Compound, Symmetry, Case, Method, Remark, Calculated E_gap [eV], lab value
cubic AlN, F-43m, uniaxially strained by +0.75% along [111], QSGW, -, 5.7, "unstrained AlN (zinc blende, F-43m): band gap = 5.34 eV (indirect)"
zirconium aluminum carbide (Zr3Al3C5), P63/mmc, -, HSE, -, 0.0, "band gap = 0 eV (metallic, no gap)"
ordered Hg0.75Zn0.25Se, Amm2, under biaxial strain of +0.5% in the (100) plane, GGA-PBEsol, -, 0.0, -
InSb2S4F, C2/m, -, PBE0, -, 2.5, -
beryllium selenide (BeSe), P63/mmc, at 2 GPa, GW (G0W0 from r2SCAN), -, 1.0, "BeSe (adamantine, F-43m) at ambient pressure: band gap = 4.3 eV (300 K)"
CdInPSe, R3m, uniaxially strained by -1.5% along [0001], r²SCAN, -, 0.9, -
Mg2OsH6, Fm-3m, -, HSE, -, 4.7, -
Nd4O4Se3, Amm2, -, HSE, 4f levels left out, 2.2, "band gap = 1.9 eV (powder, diffuse reflectance)"
CH7ClCuN2O6, Pnma, -, HSE, -, 4.1, -
intermetallic K2In3, I4/mmm, -, r²SCAN, -, 0.4, -
strontium copper scandium telluride (SrCuScTe3), Cmcm, -, HSE, -, 0.9, -
intermetallic Fe2Zn, I41/amd, -, r²SCAN, -, 0.0, -
copper germanide (Cu2Ge), P4/nmm, "(100) surface plane, 9.2 Å slab", GGA-PBEsol, -, 0.0, -
scandium carbide (Sc2C), P-3m1, -2.25% biaxial (0001) strain at constant perpendicular cell length, HSEsol, -, 0.0, -
cesium copper fluoride (CsCuF3), I4/mcm, -, HSE, -, 4.9, -
lanthanum tungsten molybdenum nitride (LaW4Mo2N9), Amm2, -, r²SCAN, -, 0.0, -
sodium copper oxide (NaCuO2), C2/m, -, HSE, -, 2.5, -
intermetallic HfPtNiZn, F-43m, under biaxial strain of -1% in the (111) plane, HSE, -, 0.0, -
CrPS4, P-1, -, HSE, -, 2.3, "CrPS4 (C2): optical gap = 2.0 eV (few-layer flake, direct-type Tauc plot, charge-transfer edge, differential reflectance Tauc plot)"
intermetallic Fe2Pt2Ni5, C2/m, "(100) surface plane, 12.0 Å slab", r²SCAN, -, 0.0, -
lithium rhodium neptunium selenide (Li3Rh2NpSe6), C2/m, -, HSE, -, 1.2, -
CuPtSbS3, P212121, -, HSE, -, 1.3, -
Fr4K2ICl5, P-3m1, -, HSE, -, 4.4, -
sodium gold hydride (Na3AuH4), Pmn21, -, HSE, -, 2.8, -